Computed values

## CsCl-type RbI (Pm-3m)
PBEsol results
mean atomic volume: 41.3 Å3/atom
experiment: RbI (Fm-3m): volume 49.47 Å³/atom (diffraction)

## GeO2 (germania) (#119)
PBE results
mean atomic volume: 25.8 Å3/atom
experiment: GeO2 (P42/mnm): volume 9.26 Å³/atom (diffraction)

## Sc5MoS9 (#146)
r2SCAN results
mean atomic volume: 20.6 Å3/atom

## SrRhAs (P213)
r2SCAN results
mean atomic volume: 23.2 Å3/atom

## delta-AuSn (P63/mmc)
PBEsol results
mean atomic volume: 22.6 Å3/atom
experiment: volume 22.35 Å³/atom (diffraction)

## CoMn2F6 (#15)
r2SCAN+U results
mean atomic volume: 11.9 Å3/atom

## Mg2Ir5BeB2 (#127)
PBE results
mean atomic volume: 12.4 Å3/atom

## Cu (copper), ε_biax = -1.6% in the (001) plane
PBE results
mean atomic volume: 11.9 Å3/atom
experiment: unstrained Cu (Fm-3m): volume 11.81 Å³/atom (diffraction)